Within r2SCAN+rVV10, Sr5YS6 [C2/m] is found to have a partial DOS of Sr 4d states at EF per eV and Sr atom of 0.30, a partial DOS of Y 4d states at EF per eV and Y atom of 0.66 and a partial DOS of S 3p states at EF per eV and S atom of 0.025. NiO2 [P63mc] was studied in HSE06+D3, where its volume per atom equals 10.0 Å³/atom. Within r2SCAN+rVV10, C6H10N4O8S2Zn [P-1] is found to have an enthalpy of formation of -0.62 eV atom⁻¹. FrMgAlF6 [Imma] was studied in r2SCAN shifted to the HSE06 gap, where its long-wavelength limit of the optical refractive index n∞ equals 1.47, its high-frequency dielectric constant ε∞ equals 2.15, its real part of the complex refractive index at 589 nm equals 1.47, its long-wavelength refractive-index anisotropy equals 0.003, its birefringence at a wavelength of 589 nm equals 0.003 and its constringence equals 110. Within DFT (r2SCAN), Sr2Cu12Zn5 [R-3m] is found to have a partial DOS of Sr 4d states at EF per eV and Sr atom of 0.69, a partial DOS of Cu 3d states at EF per eV and Cu atom of 0.095 and a partial DOS of Zn 3d states at EF per eV and Zn atom of 0.010. Within DFT (r2SCAN), YMg14Cu [P-6m2] is found to have a volume per atom of 22.5 Å³/atom. AlIr2O6(110) [P42/mnm] was studied in PET-MAD, on structures that it relaxed and DFT didn't (remark: on (110), O next to Ir, H to O), where its MLIP energy of adjacent coadsorbed H2O fragments (MLIP-relaxed structures) equals -2.29 eV. Within DFT (r2SCAN), CsRbOsF6 [P312] is found to have an energy above the ground-state hull of 67 meV atom⁻¹, a cohesive energy of 4.11 eV atom⁻¹, a volumetric mass density of 4.14 g/cc and a spin-orbit-corrected formation energy per atom of -2.478 eV atom⁻¹. Within DFT (r2SCAN), Hf2InC MAX phase is found to have a resistivity ρa at T = 300 K of 9.2 μΩ·cm and a ρc(300 K) of 46 μΩ·cm. When Hf2InC (P63/mmc) is measured, the resistivity is 20 μΩ cm (polycrystal, 295 K) and the resistivity is 55 μΩ cm (211 MAX phase, 300 K). Within DFT (PBEsol), PtAg [Pmmn] is found to have an enthalpy of formation of 0.00 eV atom⁻¹. Within learned potential, on a structure that it relaxed and DFT didn't, OsIr(103) [P4/mmm] (slab: large) is found to have an E_ads(N) from an ML potential on its own relaxed geometry without DFT relaxation of -0.95 eV, an E_ads(O) from an ML potential on its own relaxed geometry without DFT relaxation of -0.20 eV and an adsorption energy of N relative to that of O from a machine-learned potential, on a structure relaxed with that potential rather than DFT of -0.74 eV. Rb3U2PuTe6 [C2/m] was studied in hybrid DFT (HSE06), where its calculated band gap equals 1.35 eV.